First-principles data

r2SCAN with HSE06 band edges gives V3Si on Si(110), with segregated P (remark: this method failed its lab check) a Schottky barrier height for electrons of 0.38 eV and a Schottky barrier height for holes of 0.74 eV.
r2SCAN+rVV10 gives YBr₂F [P6₃/mmc] a distance to the convex hull of 0.0 meV/atom, a cohesive energy per atom of 4.99 eV/atom and a volumetric mass density of 4.69 g cm⁻³.
r2SCAN+rVV10 predicts that Bi₂Te₂S [R3m] has a centroid of the Bi-projected phonon DOS of 70 cm⁻¹, a centroid of the Te-projected phonon DOS of 96 cm⁻¹ and a centroid of the S-projected phonon DOS of 173 cm⁻¹.
r2SCAN+U predicts that KCoB4O6F3 [P21/c] has an atomic volume of 10.1 Å³ per atom. Measurements on it find a volume of 10.04 Å³/atom (100 K, diffraction).
r2SCAN+rVV10 predicts that Mo₃Te₂Se₂S₂ [P3m1] has a density of states at the Fermi level with spin-orbit coupling of 0.08 per eV per atom.
r²SCAN gives La₂Co₂Zn₁₅ [R-3m] an atomic volume of 15.9 Å³ per atom.
r2SCAN+rVV10 with HSE06 band edges gives a native Cd interstitial (Cdᵢ) in Cd₃BeTe₄ [I-42m] (remark: further charges may be stable) a no. of unpaired e⁻ (charge +2) of 0.00, a no. of unpaired e⁻ (charge +1) of 1 and a no. of unpaired e⁻ (charge 0) of 0.00.
r²SCAN gives MgHfZr₂N₄ [P2/m] a Re(ε) at 633 nm of -3.9 and an ε″(633 nm) of 4.4.